Calculated properties

compound & symmetry & system & method & remark & result \\
\hline
ordered Mg$_{0.25}$Zn$_{0.75}$S & I-42m, No. 121 & - & DFT (r2SCAN) & - & main component V$_{zz}$ of the EFG tensor at Mg 0.008 ×10²¹ V/m²; asymmetry parameter η of the Mg EFG tensor 0.00; size of the Mg NMR quadrupolar coupling C$_Q$ 0.040 MHz; position of the highest-frequency peak in the magnesium NQR spectrum 0.012 MHz; main component V$_{zz}$ of the EFG tensor at S -4.16 ×10²¹ V/m²; asymmetry parameter η of the S EFG tensor 0.11 \\
Ba$_4$SrH$_4$(CN$_2$)$_3$ & Pba2, No. 32 & - & an estimate of Ce³⁺'s light (PBEsol ΔSCF and a learned potential's force constants, scaled to measurement) & - & estimated Ce³⁺ 5d→4f emission energy 1.73 eV \\
SrIrRh$_2$Ga$_4$ & R-3m, No. 166 & Na at the Sr position, 1/4 substitution & PBEsol+DMFT & - & maximum long-time d-shell magnetic moment in the paramagnetic phase 0.039 μ_B; largest unscreened (instantaneous) d-shell local moment 1.165 μ_B \\
beta-SiC & - & electrons & PBEsol on HSE06 bands & The power factor isn't converged with the carriers' mesh of wavevectors & maximum phonon energy 121 meV \\